First-principles data

| compound | symmetry | case | lab value | theory | remark | result |
|---|---|---|---|---|---|---|
| corundum-type dicobalt trioxide | - | without spin polarization | - | r2SCAN meta-GGA | - | computed E_g^dir 1.41 eV |
| magnesium metaborate | Pbcn | - | - | DD-r²SCANH | - | minimum direct energy gap less the fundamental gap with the dielectric-dependent hybrid DD-r²SCANH 0.30 eV |
| C₁₇H₁₈ClNO | P1̄ | - | - | r²SCAN+rVV10 | - | principal EFG component V_zz at the O site -16.6 ×10²¹ V/m²; EFG asymmetry parameter η at the O site 0.07; O quadrupolar coupling magnitude 10.3 MHz; highest O NQR frequency 3.09 MHz; principal EFG component V_zz at the N site -6.35 ×10²¹ V/m²; EFG asymmetry parameter η at the N site 0.14 |
| Al₇Co₂Mn₂ | C2/m | - | - | PBEsol+DMFT at 600 K with a fixed double counting, paramagnetic | - | paramagnetic DMFT band gap 0.0 eV; maximum DMFT instantaneous local moment √⟨m_z²⟩ 2.46 μ_B; maximum single-axis long-lived local moment of the paramagnetic phase from DMFT 1.69 μ_B |
| BrIRbTl | P4/mmm | - | - | r²SCAN+rVV10 | - | electron effective mass 0.41 m₀ |
| NiP₄Ru₃ | Pm | - | - | r2SCAN meta-GGA | - | 400–700 nm absorption cross section per volume of a sphere in water in the small-particle limit 10 μm²/μm³; 700–1350 nm absorption cross section per volume of a sphere in water in the small-particle limit 4.2 μm²/μm³ |
| super-tetragonal bismuth iron oxide | - | - | - | GW (G₀W₀@r²SCAN) | - | computed E_g^dir 2.44 eV; QP renormalization factor Z_VBM 0.72; renormalisation factor Z at the conduction-band minimum 0.79 |
| melt-quenched amorphous Al₂O₃-P₂O₅-SiO₂ (molar ratio 53.5:21.9:24.6) | - | - | - | r²SCAN+rVV10 | a learned potential made the glass | high-frequency relative permittivity (ε_∞) 2.48; static dielectric constant 5.82 |
| Ca₂Pd₃PtSn₄ | P4̄m2 | - | - | r2SCAN meta-GGA | - | principal EFG component V_zz at the Ca site 0.42 ×10²¹ V/m²; EFG asymmetry parameter η at the Ca site 0.47; Ca quadrupolar coupling magnitude 0.412 MHz; highest Ca NQR frequency 0.086 MHz |
| Ag₂GeHgS₄ | I4̄2m | Ge vacancy, in the growth regime where the defect forms most readily | - | r²SCAN with HSE06 band edges | further charges may be stable | ΔH_f (E_F = E_VBM + E_g/2) 1.75 eV |
| Mn₃O₂₄P₆W | R3 | - | - | r²SCAN+U | - | elastic stiffness constant C15 3.2 GPa |
| In₄O₁₂Sn₃ | P1 | O self-interstitial, in the growth regime where the defect forms most readily | - | r²SCAN with HSE06 band edges | - | formation energy (charge +2, Fermi level at VBM) 1.23 eV; formation energy (charge +1, Fermi level at VBM) 1.90 eV; formation energy (charge 0, Fermi level at VBM) 2.96 eV; formation energy (charge -1, Fermi level at VBM) 5.56 eV; formation energy (charge -2, Fermi level at VBM) 7.29 eV |
| CdNpO₆Pb₂ | P2₁/c | - | - | r²SCAN+U | - | average volume per atom 15.3 A^3/atom |
| Ga₇In₃Sn₂ | P2/m | - | - | r2SCAN meta-GGA | - | 400–700 nm absorption cross section per volume of a sphere in water in the small-particle limit 5.6 μm²/μm³; 700–1350 nm absorption cross section per volume of a sphere in water in the small-particle limit 1.4 μm²/μm³ |
| InAsS3 | Cmc21 | Ni on As's site | - | HSE06 hybrid DFT | further charges may be stable | (3-/-) level relative to the valence band maximum 1.10 eV; (3-/-) level's depth below the conduction band minimum 0.40 eV |
| Al₃AsPSb | C222₁ | pressurized to 3 GPa | - | r2SCAN meta-GGA | - | lowest zone-centre optic mode frequency (negative when imaginary) 78.09 1/cm; average κ_L at 300 K 35.46 W m-1 K-1; mean κ_lat of the monoisotopic crystal at T = 300 K 35.98 W m-1 K-1 |
| perovskite CaZrS3 | Pnma | N on S's site, site 4c at 0.46 0.25 0.63, in the growth that favours it most | - | r²SCAN with HSE06 band edges | - | ΔH_f (E_F = E_VBM + E_g/2) 1.71 eV |
| BaIn₃Mg | I4̄m2 | - | - | AM05 | - | formation enthalpy -0.38 eV atom⁻¹ |
| C₁₂H₁₇BO₄S | P1̄ | - | - | r²SCAN+rVV10 | - | energy above the ground-state hull 194 meV atom⁻¹; cohesive energy 4.71 eV atom⁻¹; crystal density 1.41 g/cc |
| RhSr₄ | Cmce | - | - | r2SCAN meta-GGA | - | ω_p (E ∥ a) 2.5 eV; plasma frequency along the b axis 2.7 eV; Drude plasma energy ħω_p in the c direction 2.5 eV |
| cubic GeTe | Fm-3m | - | density = 6.14 g/cm³ (halite); GeTe (R3m): cohesive energy = 589 kJ/mol (heats of formation) | r2SCAN meta-GGA | - | crystal density 6.23 g/cc; energy relative to competing phases 70 meV atom⁻¹; cohesive energy 3.07 eV atom⁻¹ |
| GeO₁₆Sn₇ | Immm | Ge vacancy | - | r²SCAN with HSE06 band edges | - | number of unpaired spins in charge state +4 0.00; number of unpaired spins in charge state +3 1; number of unpaired spins in charge state +2 0.00; number of unpaired spins in charge state +1 1; number of unpaired spins in charge state 0 0.00; number of unpaired spins in charge state -3 1 |
| Al₂Ge₃La₃ | Cmcm | - | - | r2SCAN meta-GGA | - | principal EFG component V_zz at the Al site 1.00 ×10²¹ V/m²; EFG asymmetry parameter η at the Al site 0.36; Al quadrupolar coupling magnitude 3.53 MHz; highest Al NQR frequency 1.03 MHz |
| 1L-h-BN/W(100) interface | - | - | - | r²SCAN+rVV10 | - | unrelaxed work of separation W_sep 1.667 J m-2; equilibrium interlayer distance d_eq 2.343 angstrom; work function Φ of the contact 4.212 eV; ΔE_vac on adding the sheet -0.825 eV |
| Ga₄K₂O₇ | P3̄1m | (112̄1) face | - | r²SCAN+rVV10 | - | surface energy per unit area 1.26 J m-2 |
| tungstenite (tungsten(IV) sulfide) | P6₃/mmc | S 2p, reference: 2H-TaS2, in space group 194 | - | r2SCAN meta-GGA | - | binding energy with respect to the top of the valence band 162.11 eV; shift in binding energy 1.30 eV; initial-state CLS 0.94 eV; final-state screening contribution to the chemical shift 0.36 eV |
| NaNbRb₂S₄ | P1̄ | - | - | r²SCAN+rVV10 shifted to the HSE06 gap | - | optical absorption edge at 1 μm⁻¹ (direct transitions only) 3.38 eV; computed absorption threshold measured from the band-gap energy 0.27 eV; optical absorption edge at 10 μm⁻¹ (direct transitions only) 3.52 eV; α_dir(589 nm) 0.00 per μm; photovoltaic efficiency limit of a 0.5 μm film from direct optical transitions 1.7 % |
| Zn3N2 | Ia-3 | - | - | r2SCAN meta-GGA | - | splitting of the top two valence bands 0.00 eV |
| Ba₃Se₉Ta₂ | P2₁/c | using the r2SCAN-rVV10 relaxed structure | band gap = 1.6 eV (monoclinic Ba3TM2Se9 type, powder, 298 K, UV-vis diffuse reflectance) | r²SCAN with its own U and V | - | computed bandgap 1.88 eV |
| melt-quenched amorphous O₇₁.₄₃Ta₂₈.₅₇ | - | Sn incorporated on the Ta site, arithmetic mean over sites | - | HSE06 hybrid DFT | this method failed its lab check; a learned potential made the glass | (3-/-) level relative to the valence band maximum 3.98 eV; (3-/-) level's depth below the conduction band minimum 0.90 eV |
| Cu₂O₄W | P1̄ | Cl incorporated on the O sublattice, site multiplicity 2, Wyckoff letter i, coordinates 0.49, 0.45, 0.66 | - | HSE06 hybrid DFT | - | (0/+) level relative to the valence band maximum 0.94 eV; (0/+) level's depth below the conduction band minimum 1.40 eV; (-/0) level relative to the valence band maximum 1.86 eV; (-/0) level's depth below the conduction band minimum 0.47 eV |
| Cl₅I₂Np | P1̄ | - | - | r²SCAN+rVV10 | - | N_v at 300 K 6.6e+20 per cm³; splitting between the top valence band and the next same-spin band 0.10 eV; energy separation between the spin-up and spin-down valence-band maxima 0.06 eV |